- Co3Ga2Al (space group P4/mmm, tetragonal): r²SCAN log moment slope with log volume 3.00, hydrostatic bulk modulus 185 GPa
- Sr2LaRh4Sb3 (space group P-4m2, tetragonal): r²SCAN log moment slope with log volume 2.63, hydrostatic bulk modulus 92.0 GPa
- Eu4As2O (space group I4/mmm): r2SCAN+rVV10 log moment slope with log volume 0.01, hydrostatic bulk modulus 58.9 GPa
- alpha-MnAs: r²SCAN log moment slope with log volume 0.78, hydrostatic bulk modulus 68.2 GPa; vs experiment: bulk modulus = 28.8 GPa (single crystal, Reuss value from compliances measured by Dörfler and Bärner)
- CaCo6P4 (space group P-6m2, hexagonal): r²SCAN log moment slope with log volume 4.24, hydrostatic bulk modulus 189 GPa
- Y8NiGa2 (space group C2/m, monoclinic): r²SCAN log moment slope with log volume 5.56, hydrostatic bulk modulus 52.0 GPa
- MnCoIrAl (space group F-43m, cubic): r²SCAN log moment slope with log volume 0.75, hydrostatic bulk modulus 186 GPa
- Co4Ni15Ga (space group P4/mmm): r²SCAN log moment slope with log volume 0.70, hydrostatic bulk modulus 210 GPa
- La6IrIn2 (space group P-62m, hexagonal): r²SCAN log moment slope with log volume 5.81, hydrostatic bulk modulus 36.6 GPa
- Nb3CoN (space group Cmcm, orthorhombic): r²SCAN log moment slope with log volume 2.14
- GdPtSn (space group P-62m, hexagonal): r²SCAN log moment slope with log volume 0.04, hydrostatic bulk modulus 115 GPa
- YRh3Cu2 (space group P6/mmm, hexagonal): r²SCAN log moment slope with log volume 18.7, hydrostatic bulk modulus 166 GPa